Compound; Symmetry; System; Theory; Calculated band gap [eV]; lab value
K2Se; Fm-3m; on the lattice of K2Te; PBE+D3(BJ); 1.78; -
zinc silicon nitride; R3m; +0.5% (0001) biaxial strain; GW (G0W0 from PBE); 1.72; -
Al2BAs3; P3m1; +2.4% shear deformation between [1-100] and [0001]; HSE06@PBE; 1.13; -
Sb2SeTe2; -; isolated sheet; PBEsol; 0.80; -
CuAl; P4/nmm; -; LAK; 0.00; CuAl (C2/m): band gap = 0 eV (metallic, no gap)
TlYSe2; R-3m; -; LDA; 0.76; -
2H-WS2; P63/mmc; -; LDA (VWN); 0.93; band gap = 1.38 eV
AuTe2I; Pmma; -; r2SCAN+rVV10; 0.00; -
antifluorite lithium telluride; -; -; HSE06; 3.38; -
Cs2Te2; Pbam; -; HSE06; 1.83; -
W2GaLiO8; P2/c; -; r2SCAN; 3.63; -
scheelite lanthanum niobate; -; -; HSE06; 5.76; LaNbO4 (C2/c): optical gap = 4.35 eV (from a fit that allows for excitons, at an unstated temperature, by diffuse reflectance, on a powder)
rock-salt rubidium fluoride; Fm-3m; at 2 GPa; PBEsol; 5.84; RbF (Fm-3m) at ambient pressure: band gap = 10.3 eV
YRbTe2; R-3m; -; HSE06; 2.07; -
cubic mercury telluride; F-43m; at 2 GPa; HSE06; 0.00; HgTe (zincblende, F-43m) at ambient pressure: band gap = 0.0 eV (298 K, zero-gap, direct)
BaMg(SO4)2; P-3m1; -; HSE06; 7.63; -